Within WC, YLuCr2O8 in I-4m2 (alternating spin-up and spin-down (001) planes) is found to have a magnetic moment of 0.0 μB/atom.

Ca3Co2O6 in R-3c was studied in r²SCAN, where its maximum site-projected spin moment equals 2.908 Bohr magnetons. When Ca3Co2O6 (R-3c) is measured, the ordered moment is 5.25 μB (trigonal, single crystal, for Co, magnetometry).

Within r²SCAN shifted to the HSE06 gap, EuSc2Se4 in Pnma is found to have a RI at 589 nm (along a) of 2.96, a refractive index along the b axis at 589 nm of 2.63 and a c-axis refractive index at 589 nm of 2.97.

Within PBE0, WCl3Br in C2/m is found to have a calculated VBM–CBM gap of 1.8 eV.

K2Sb4O11 in C2/m was studied in r²SCAN, harmonic, where its lowest optical phonon frequency ω_opt(Γ) in r2SCAN (< 0 if imaginary) equals 21 1/cm, its highest Γ-point phonon frequency without LO-TO splitting (r2SCAN) equals 848 1/cm, its lowest cell-doubling phonon frequency (r2SCAN, negative if imaginary) equals 19 1/cm, its r²SCAN minimum phonon frequency (negative if imaginary, otherwise set to 0) equals 0 1/cm, its maximum phonon wavenumber at the r2SCAN level equals 856 1/cm and its average phonon frequency ⟨ω⟩ calculated with r2SCAN equals 365 1/cm.

O on S's site in ZrP2S6 in P42/m (site 8k at 0.21 0.31 0.18, in the growth that favours it most) was studied in r²SCAN with HSE06 band edges, where its formation energy with the Fermi level at midgap equals 0.41 eV.

Within r²SCAN, Sc6Te3SeS2 in C2/m is found to have a R at λ = 450 nm of 24 %, a R at λ = 550 nm of 37 %, a R at λ = 633 nm of 45 % and a R at λ = 650 nm of 45 %.

YZnSi in I41md was studied in r²SCAN, where its Fermi-level density of states equals 0.38 per eV per atom.

Sn on Ga's site in Sr3Ga3SbSi2O14 in P321 (in the growth that favours it most) was studied in r²SCAN with HSE06 band edges, where its formation energy in the +1 charge state with the Fermi level at the valence band maximum equals -2.99 eV and its formation energy in the -1 charge state with the Fermi level at the valence band maximum equals 6.12 eV.

Interstitial N in beta-Ge3N4 in P63/m was studied in r²SCAN with HSE06 band edges (remark: further charges may be stable), where its charge-state transition level (-1/-3) referenced to the VBM equals 2.89 eV.

the Fddd TiGe2(111)/6H SiC(10-10) contact was studied in r²SCAN+rVV10 with HSE06 band edges (remark: this method failed a lab check: a barrier's change between two metals on one substrate), where its n-SBH equals 1.28 eV and its p-SBH equals 1.64 eV.

Ba3HfIr2O9 in P63/mmc was studied in r²SCAN, where its formation energy per atom equals -2.5 eV/atom.

Within PBEsol+DMFT, the (10-11) vanadium(III) sulfide surface in R-3c (slab thickness = 4.6 Å) is found to have a maximum PM-phase persistent d-shell moment of 1.267 Bohr magnetons and a maximum instantaneous local moment of a d shell of 2.132 Bohr magnetons.

C2AS in P-421m was studied in r²SCAN, where its frequency of the highest polar LO mode equals 1014 1/cm.

Within r²SCAN, Au2Ga2Sb in P63/mmc is found to have an elastic stiffness C11 of 109 GPa, an elastic stiffness C12 of 87.4 GPa, an elastic stiffness C13 of 65.1 GPa, an elastic stiffness C33 of 136 GPa and an elastic stiffness C44 of 22.3 GPa.

Within HSE06+D3, C2H4N2Te2 in P21/c is found to have a calculated VBM–CBM gap of 1.8 eV.